Computed values

formula  symmetry  case  method  result  expt.
BaPdBr6  R-3  -  r2SCAN  magnetic moment per atom 0.00 Bohr magnetons per atom  -
MgPH<sub>2</sub>Br  P222<sub>1</sub>  -  G0W0 from r2SCAN  calculated E<sub>g</sub>,dir − E<sub>g</sub> (G0W0, no excitonic effects) 0.00 eV  -
TlKSe  P2<sub>1</sub>3  -  r2SCAN  calculated bandgap energy 1.69 eV  -
MgNaAs  P4/nmm  -  r2SCAN+rVV10 with independent particles and HSE06's gap, where absorption reaches 1 per μm  photon energy at α = 1 × 10⁴ cm⁻¹ 1.87 eV  -
MnTa  P4/nmm  -  r2SCAN  crystallographic density D<sub>x</sub> 12.36 g cm⁻³; E<sub>hull</sub> (compound itself excluded from the hull) 163 meV atom⁻¹; cohesive energy 5.56 eV/atom; density of states at the Fermi level 0.61 per eV per atom  -
NbTiLuO<sub>6</sub>  P3  -  r2SCAN  calculated minimum direct band gap 3.84 eV  -
Ga<sub>2</sub>S<sub>3</sub>  R3m  -  r2SCAN  high-frequency dielectric constant 6.29  Ga2S3 (γ, F-43m): electronic permittivity 5.8 (298 K, infrared reflectivity)
Lu3YOs2  P4/mmm  -  r2SCAN  ΔE<sub>f</sub> -0.21 eV/atom  -
RuCoSr<sub>2</sub>O<sub>6</sub>  P1  -  r2SCAN  crystallographic density D<sub>x</sub> 5.81 g cm⁻³; E<sub>hull</sub> (compound itself excluded from the hull) 47 meV atom⁻¹; cohesive energy 5.21 eV/atom  -
Bi<sub>2</sub>O<sub>2</sub>Se  I4/mmm  -  HSE06+D3  ΔE<sub>f</sub> -1.01 eV/atom  formation enthalpy -437.7 kJ/mol (298 K, temperature dependence of measured decomposition pressure)
Al<sub>2</sub>BaS<sub>4</sub>  I422  -  r2SCAN  magnetic moment per atom 0.00 Bohr magnetons per atom  -
Lu<sub>2</sub>SbSe<sub>3</sub>I<sub>3</sub>  Cm  -  rev-vdW-DF2  crystallographic density D<sub>x</sub> 5.92 g cm⁻³; E<sub>hull</sub> (compound itself excluded from the hull) 48 meV atom⁻¹  -
Ru<sub>2</sub>Co<sub>2</sub>LiP<sub>12</sub>  C2/m  -  r2SCAN  magnetic moment per atom 0.00 Bohr magnetons per atom  -
ZrTaSe<sub>2</sub>  P-6m2  -  SevenNet-0 (machine-learned potential)  bulk elastic modulus 80 GPa  -
CsBrF6  R-3  -  PBEsol  elastic stiffness constant C<sub>33</sub> 28.83 GPa; elastic stiffness constant C<sub>44</sub> 3.33 GPa; Poisson's ratio ν<sub>H</sub> in the Hill approximation 0.266; isotropic aggregate V<sub>P</sub> 2.251 km s⁻¹; S-wave velocity of the polycrystalline material 1.272 km s⁻¹; Debye temperature from elastic constants 160.4 K  -
RhTe  R-3m  -  r2SCAN  ΔE<sub>f</sub> -0.17 eV/atom  -
HfZrTi2N4  Cmmm  -  HSE06  calculated bandgap energy 0.00 eV  -
ordered Cd<sub>0.75</sub>Hg<sub>0.25</sub>Te  Pm  -1.5% uniaxial strain along [010]  PBE  E(ε) − E(0) 1.021 meV atom⁻¹; applied uniaxial stress (σ > 0 for tension) -0.571 GPa  -
AcAlCaO<sub>4</sub>  I4mm  -  r2SCAN  crystallographic density D<sub>x</sub> 6.65 g cm⁻³; E<sub>hull</sub> (compound itself excluded from the hull) 58 meV atom⁻¹; cohesive energy 6.37 eV/atom  -
PdCuKO<sub>2</sub>  Imma  -  HSE06  calculated minimum direct band gap 3.22 eV  -
AlBAs<sub>2</sub>  R3m  -  PET-MAD-S 1.6 (machine-learned potential)  mean atomic volume 18.2 Å^3/atom  -
rutile MgF2  P42/mnm  -  r2SCAN  bulk elastic modulus 105 GPa  bulk modulus 101 GPa (TiO2 type)
KHF<sub>2</sub>  Cmc2<sub>1</sub>  -  r2SCAN, at 0 K, by one route  spontaneous polarisation 20.5 μC/cm2  -
Ga<sub>6</sub>MnSc<sub>2</sub>  Fm-3m  -  r2SCAN  magnetic moment per atom 0.27 Bohr magnetons per atom  -